DFT results

Co2Ni (I41/amd) by r2SCAN → ρλ product along the least favorable axis 9.48 ×10⁻¹⁶ Ω m², transport spin polarization 65 %
R-3m PdCoO2 (0001)/P63/mmc MoSe2 (0001) stack by r2SCAN+rVV10 (remark: this method failed a lab check: work of separation) → W_sep 2.13 J/m²
SrCa2LaSe4 (P2/m) by r2SCAN+rVV10 → density of states at the Fermi level 0.27 per eV per atom
Li2BiSbSe4 (P2/m) by PBEsol+D3(BJ) (remark: doubtful: it includes the strain energy of another functional's geometry) → ΔHf -0.68 eV/atom
CuAlTe2 (I-42d), Cu vacancy, in the growth that favours it most by r2SCAN+rVV10 with HSE06 band edges → defect formation energy at mid-gap -0.59 eV
amorphous Si83Mg17 oxynitride with 67% N by r2SCAN+rVV10 (remark: a learned potential made the glass) → harmonic specific heat at 100 K 0.199 J g⁻¹ K⁻¹, harmonic specific heat at 150 K 0.357 J g⁻¹ K⁻¹, harmonic specific heat at 200 K 0.499 J g⁻¹ K⁻¹, harmonic specific heat at 250 K 0.622 J g⁻¹ K⁻¹, harmonic specific heat at 300 K 0.724 J g⁻¹ K⁻¹, harmonic specific heat at 400 K 0.876 J g⁻¹ K⁻¹
RbBe2P3O10 (C2/c), Cl_O center, Wyckoff site 8f, x = 0.17, y = 0.07, z = 0.86, optimal growth conditions for forming this defect by r2SCAN with HSE06 band edges → formation energy (charge +1, Fermi level at VBM) -1.80 eV, formation energy (charge 0, Fermi level at VBM) 3.21 eV, formation energy (charge -1, Fermi level at VBM) 7.60 eV
AlB2 (P6/mmm) by r2SCAN+rVV10 → electronic density of states near the Fermi level (within about 0.2 eV) 0.115 states/eV per atom
Hf4RhCu (P4/mmm) by r2SCAN → 5d-projected local density of states at the Fermi level per eV per hafnium atom 0.49, 4d-projected local density of states at the Fermi level per eV per rhodium atom 0.59, 3d-projected local density of states at the Fermi level per eV per copper atom 0.083
MnAl2 (I4/mmm) by r2SCAN → V/N 14.1 Å³/atom
Cl (P21/c), under an applied pressure of 1.5 GPa by QSGW → calculated band gap 5.80 eV
Pb2V3O9 (Cc) by r2SCAN+U → 2p-projected electron count per O site in the occupied bands 4.8, occupied O 2p band center relative to the valence band maximum -3.46 eV
Ag2HgSiTe4 (I-42m), at a temperature of 300 K by r2SCAN+rVV10 → κ_lat 0.45 W/mK, phonon thermal conductivity of the isotopically pure crystal 0.45 W/mK, κ_lat (grain size 100 nm) 0.38 W/mK, lattice thermal diffusivity αL 0.35 mm²/s, CV per unit volume 1.28 MJ/(m³ K), heat-capacity-weighted anharmonic linewidth (% of frequency) 7.2
ZrS2 (P63mc), Zr vacancy, in the growth that favours it most by r2SCAN+rVV10 with HSE06 band edges → formation energy (charge -4, Fermi level at VBM) 8.73 eV
kyanite (Al2SiO5), -1.5% [010] uniaxial strain by HSE06 → a-axis lattice constant 5.576 Å, unit cell dimension b 7.019 Å, unit-cell parameter c 7.867 Å, crystallographic density Dx 3.700 g cm⁻³, average nearest-neighbor distance ⟨dNN⟩ 1.714 Å, min. Al–1NN distance 1.819 Å; vs experiment: Al2SiO5 (P-1): a = 7.12, b = 7.848, c = 5.574 Å (single crystal, single-crystal X-ray diffraction, on the paper's own axes); unstrained Al2SiO5 (kyanite, P-1): density 3.59 g/cm³ (given as specific gravity)
CoScO3 perovskite by r2SCAN+U → hydrostatic pressure coefficient of the energy gap 2.2 meV/GPa, calculated bandgap volume deformation potential αV -0.52 eV, calculated derivative of the smallest direct gap with respect to ln V -1.83 eV, B 234 GPa
Ba8Au2Sb (Cm) by r2SCAN → E_hull 94 meV/atom, E_coh per atom 2.86 eV/atom, crystallographic density Dx 4.97 g cm⁻³, formation energy per atom including spin-orbit coupling -0.529 eV/atom
Mg3HgO4 (Cmmm), Cl_O center, 4i site at (0, 0.24, 0) by HSE06 → charge-state transition level (0/1+) referenced to the VBM 2.15 eV, charge-state transition level (0/1+) under the CBM 0.00 eV
CeMoF6 (P312) by r2SCAN+U → magnetic moment 0.50 μB per atom
C30H24CoN4O8 (P-1) by r2SCAN+rVV10 → electron DOS mass mde 7.0 m0, effective conduction band density of states (300 K) 4.6e+20 per cm³, spacing of the two lowest conduction bands in the spin channel of the CBM 0.20 eV, absolute energy difference between the majority- and minority-spin conduction band edges 0.04 eV, hole effective mass 18 m0, valence band DOS mass 8.7 m0
IrRh2Zn (I-4m2) by rev-vdW-DF2 → electronic density of states near the Fermi level (within about 0.2 eV) 0.684 states/eV per atom, Fermi-surface average of vF 3.598 10⁵ m/s
K2TbYTe4 (P2/m) by HSE06 (remark: 4f levels left out) → calculated direct band gap 1.93 eV, bandgap calculated with spin–orbit coupling (SOC) 1.63 eV, calculated direct band gap with SOC 1.63 eV
Y2RhPt9 (P4/mmm) by r2SCAN → V/N 16.5 Å³/atom
KCu4Sb2 (R-3m) by r2SCAN+rVV10 → V/N 20.2 Å³/atom
Sn4As3Se (C2/m) by r2SCAN+rVV10 → elastic stiffness C11 98.7 GPa, elastic stiffness C12 56.5 GPa, elastic stiffness C13 52.1 GPa, elastic stiffness C22 107 GPa, elastic stiffness C23 41.8 GPa, elastic stiffness C33 119 GPa
anatase TiO2 (I41/amd) by rev-vdW-DF2 → calculated band gap 2.12 eV; vs experiment: band gap 3.2 eV (anatase)
SiAs4Se8 (P-4), light: 638, lifetime: 1, gap: HSE06, bands: semilocal by HSE06, with r2SCAN's spin-orbit correction → calculated band gap Eg in the photovoltaic cell 1.71 eV
AsSBr (P21/m) by PBEsol+D3 → lowest q = 0 optical phonon frequency ν_opt (minus sign if imaginary) 81.68 cm-1
Na3LiZnFeO6 (C2) by HSE06 → maximum magnitude of the atomic-sphere moment μ(Fe) 2.73 μ_B, maximum magnitude of the atomic-sphere moment μ(O) 0.28 μ_B, maximum magnitude of the atomic-sphere moment μ(Zn) 0.14 μ_B
Y2BiAs (R-3m) by r2SCAN+rVV10 → 4d-projected electron count per Y site in the occupied bands 1.9, 6s-projected electron count per Bi site in the occupied bands 1.6, band center ε_6s − EF of occupied Bi states -10.65 eV, 6p-projected electron count per Bi site in the occupied bands 3.8, band center ε_6p − EF of occupied Bi states -2.08 eV, 4s-projected electron count per As site in the occupied bands 1.5
CaIr2GaAs (P4/nmm) by r2SCAN → plasma energy 4.38 eV, root-mean-square Fermi velocity 6.08 ×10⁵ m/s, interconnect figure of merit ρλ 16.2 ×10⁻¹⁶ Ω m², lowest Drude plasma frequency 4.09 eV, largest principal plasma frequency 4.51 eV, ρ0λ along the best axis 14.6 ×10⁻¹⁶ Ω m²
Sr2MgCd3Sb2Bi2 (Cm) by MACE-MPA-0 (machine-learned potential) → V/N 32.1 Å³/atom